First-principles data

Crystal; Space group; Theory; V/N [Å^3/atom]; measured
rock-salt HfN; Fm-3m; PET-OMAD-S (machine-learned potential); 11; volume 11.53 Å³/atom (diffraction)